DFT results

Task: estimate the r2SCAN result for YRuIr2B (yttrium ruthenium iridium boride) in P4/mmm.
Answer: bulk modulus B0 229 GPa

Task: estimate the HSE06 result for ClO3PbV in Pnma.
Answer: atomic volume 17 Å3/atom

Task: estimate the r2SCAN result for the (100) surface of Ti3Si in P42/n (ending in Ti over Si and Ti).
Answer: work function φ 3.9 eV

Q: What does HSE06 give for EuFLiTe in P4/nmm?
A: The electron band mass is 0.37 m₀.

Q: What does r2SCAN give for SrCaRu2O8 (strontium calcium ruthenium oxide) in P-3m1?
A: The distance to the convex hull is 104 meV/atom, the atomization energy per atom is 4.98 eV atom⁻¹ and the crystal density is 3.59 g/cc.

Task: estimate the r2SCAN with HSE06 band edges result for a Nb substitutional on Zr (NbZr) in NaCuZrS3 (sodium copper zirconium sulfide) in Cmcm.
Answer: ZPL for capture of a valence-band hole (initial charge state 0) 0.80 eV, structural relaxation energy after a defect of charge 0 captures a hole 0.36 eV, ⟨ħω⟩ (h⁺ capture, initial q = 0) 27 meV, Huang–Rhys factor (lower bound) for hole capture in the 0 charge state 13.1, classical energy barrier for hole capture by multiphonon emission at charge 0 0.14 eV and vertical emission energy for radiative hole capture by the 0 state 0.44 eV

Q: What does HSE06 give for Ca6TaO8 (calcium tantalum oxide) in Fm-3m?
A: The maximum magnitude of the atomic-sphere moment μ(Ta) is 0.34 μB.

Task: estimate the r2SCAN+U result for CuFeF6 in R-3.
Answer: site-resolved magnetic moment (Cu) -1.19 μB, site-resolved magnetic moment (Fe) 4.01 μB and site-resolved magnetic moment (F) -0.03 μB

Task: estimate the r2SCAN result for intermetallic La5Rh2In in I4/mcm.
Answer: orbital-resolved DOS at EF for La 5d (eV⁻¹ per La atom) 0.87, orbital-resolved DOS at EF for La 4f (eV⁻¹ per La atom) 0.092, orbital-resolved DOS at EF for Rh 4d (eV⁻¹ per Rh atom) 0.23, orbital-resolved DOS at EF for In 5s (eV⁻¹ per In atom) 0.024 and orbital-resolved DOS at EF for In 5p (eV⁻¹ per In atom) 0.65

Task: estimate the vdW-DF3-opt2 result for Cu2Mg Laves phase.
Answer: E_f -0.1 eV atom⁻¹
In experiments on it, the formation enthalpy is -35 kJ/mol, or -0.12 eV per atom (by solution calorimetry in liquid aluminium).

Task: estimate the r2SCAN result for Y2TaIr4Ge3 (yttrium tantalum iridium germanide) in P-4m2 (remark: metallic, and in good metals electrons carry most of the heat).
Answer: Pugh ratio (K/G) 3.49, longitudinal sound velocity vL 4.49 km/s, shear wave velocity 2.04 km/s, average elastic wave velocity vm 2.30 km/s, characteristic Debye temperature Θ 261 K and minimum lattice thermal conductivity 0.69 W/(m·K)

Task: estimate the r2SCAN with HSE06 band edges result for a H vacancy (VH) in CsMgH3 (cesium magnesium hydride) in R-3m (18h site at (0.14, 0.86, 0.56), in equilibrium with the host's decomposition products) (remark: further charges may be stable).
Answer: formation energy in the +1 charge state with the Fermi level at the valence band maximum -1.95 eV, formation energy in the 0 charge state with the Fermi level at the valence band maximum 0.93 eV and formation energy in the -1 charge state with the Fermi level at the valence band maximum 5.03 eV